{"compound": "Y2Pt4PbGe", "space_group": "P-3m1", "system": "1 + 1 superlattice", "method": "optB88-vdW", "N(E) within ~0.4 eV of E_F [states/eV per atom]": 0.469}
{"compound": "NaTaN2", "space_group": "I-42d", "method": "HSE06", "calculated electronic band gap [eV]": 3.79}
{"compound": "RbGaF4", "space_group": "No. 123", "method": "PBEsol", "lowest optical phonon frequency at Γ (imaginary shown as negative) [cm-1]": 40.41}
{"compound": "GdNiGe2", "space_group": "No. 63", "method": "PBEsol", "intrinsic resistivity at 300 K [μΩ·cm]": 28.0}
{"compound": "Bi2In4S9", "space_group": "No. 11", "method": "r2SCAN shifted to the HSE06 gap + SOC", "calculated absorption onset energy minus bandgap [eV]": 0.09, "E_onset (direct absorption, α = 10/μm) [eV]": 2.63, "direct absorption coefficient at 589 nm [per μm]": 0.00, "η_max of an ideal 0.5 μm thick solar cell (direct transitions only) [%]": 15.9}
{"compound": "stannous sulfide", "space_group": "No. 19", "system": "absolute temperature 300 K", "expt.": "SnS (Pnma): thermal conductivity 2.42 W/(m K) (single crystal, 300 K, light flash and DSC), thermal conductivity 3.03 W/(m K) (single crystal, 298 K, lattice part, before Se alloying)", "method": "r2SCAN+rVV10", "a-axis lattice thermal conductivity [W/m·K]": 1.7, "lattice thermal conductivity along [010] [W/m·K]": 1.2, "κ_ph ∥ c [W/m·K]": 1.2}
{"compound": "Ti5Mn4Al", "space_group": "No. 123", "method": "r2SCAN", "stiffness coefficient c11 [GPa]": 209, "stiffness coefficient c12 [GPa]": 45.0, "stiffness coefficient c13 [GPa]": 60.8, "stiffness coefficient c33 [GPa]": 191, "stiffness coefficient c44 [GPa]": 51.5, "stiffness coefficient c66 [GPa]": 60.4}
{"compound": "AgAu4ZnAl2", "space_group": "No. 166", "method": "r2SCAN", "bulk elastic modulus [GPa]": 135}
{"compound": "CaAu2Zn6", "space_group": "P4/mmm", "method": "r2SCAN", "PDOS(E_F) of calcium 3d orbitals per eV per atom of Ca": 0.35, "PDOS(E_F) of gold 5d orbitals per eV per atom of Au": 0.064, "PDOS(E_F) of zinc 3d orbitals per eV per atom of Zn": 0.006}
{"compound": "LaMnAlO4", "space_group": "P4/nmm", "method": "r2SCAN+U", "mass density [g/cm3]": 5.63}
{"compound": "(11-20)-oriented Gd3ScO6 surface", "space_group": "No. 148", "system": "terminated by half a layer of Gd over O", "method": "r2SCAN", "surface relaxation Δz of the outer Gd atoms (relative to the slab center, outward positive) [Å]": -0.24}
{"compound": "Ca2ZnHfS5", "space_group": "No. 36", "method": "r2SCAN", "atomic volume [A^3/atom]": 21.4}
{"compound": "GaAlN2", "space_group": "Pca21", "method": "PBEsol", "atomic volume [A^3/atom]": 10.9}
{"compound": "V6MoMn5", "space_group": "Immm", "method": "r2SCAN", "Mo-site V_zz [×10²¹ V/m²]": -0.89, "asymmetry parameter of the electric field gradient at Mo": 0.47, "unsigned quadrupole coupling constant (QCC) of Mo [MHz]": 0.475, "highest Mo NQR frequency [MHz]": 0.137}
{"compound": "Zr3Si2/InGaAs2(110)", "method": "r2SCAN", "γ_int [J/m²]": 0.58}
{"compound": "CuMgAuO4", "space_group": "No. 74", "method": "r2SCAN + SOC", "r2SCAN E_g w/ SOC [eV]": 0.14}
{"compound": "NH4PbCl3", "space_group": "No. 146", "method": "r2SCAN shifted to the HSE06 gap + SOC", "calculated absorption onset energy minus bandgap [eV]": 0.16, "E_onset (direct absorption, α = 10/μm) [eV]": 3.52, "direct absorption coefficient at 589 nm [per μm]": 0.00, "η_max of an ideal 0.5 μm thick solar cell (direct transitions only) [%]": 9.2}
{"compound": "Ag3Bi2SnTe6", "space_group": "No. 12", "method": "r2SCAN+rVV10", "Drude plasma energy ħΩ_p [eV]": 2.79, "root-mean-square Fermi velocity [×10⁵ m/s]": 7.02, "ρ_0 × λ [×10⁻¹⁶ Ω m²]": 45.4, "lowest plasma frequency ω_p [eV]": 2.56, "maximum plasma energy ħω_p [eV]": 3.14, "resistivity × MFP along the best axis [×10⁻¹⁶ Ω m²]": 37.1}
{"compound": "Cs2YbCl4", "space_group": "No. 139", "method": "r2SCAN+rVV10", "ΔE_f [eV atom⁻¹]": -2.53}
{"compound": "Ru5PtGa6", "space_group": "No. 71", "method": "r2SCAN", "shear modulus G [GPa]": 103, "Young's modulus of elasticity [GPa]": 268}
{"compound": "(001)-oriented Bi5Ir2O12 surface", "space_group": "No. 12", "system": "terminated by Bi over 2 O", "method": "r2SCAN", "workfunction [eV]": 3.26}
{"compound": "BaNi4In6", "space_group": "No. 121", "method": "r2SCAN", "PDOS(E_F) of barium 5d orbitals per eV per atom of Ba": 0.43, "PDOS(E_F) of nickel 3d orbitals per eV per atom of Ni": 0.48, "PDOS(E_F) of indium 5s orbitals per eV per atom of In": 0.029, "PDOS(E_F) of indium 5p orbitals per eV per atom of In": 0.34}
{"compound": "NaGaGeO4", "space_group": "No. 82", "method": "HSE06", "calculated electronic band gap [eV]": 5.29}
{"compound": "NpSe3", "space_group": "P21/m", "system": "sheet, 2 layers", "method": "r2SCAN+D3(BJ)", "cleavage energy [J/m²]": 0.36}